[PBEsol+DMFT at 600 K with a fixed double counting, paramagnetic] Fe4 Na1 Sb12 (P1, triclinic): DMFT bandgap Eg in the PM phase = 0.0 eV, effective mass enhancement from dynamical mean-field theory = 1.93, DMFT Sommerfeld coefficient per mole of formula units = 70.6 mJ/(mol K²), maximum instantaneous local moment along a single axis (DMFT) = 2.15 Bohr magnetons, maximum persistent local magnetic moment along one axis in the paramagnetic state (DMFT) = 1.41 Bohr magnetons; vs measured: Fe4 Na1 Sb12 (Im-3): band gap 0 eV (a metal, no gap), Sommerfeld coefficient 145 mJ/(mol K²) (below 14 K, from the heat capacity, on a polycrystal)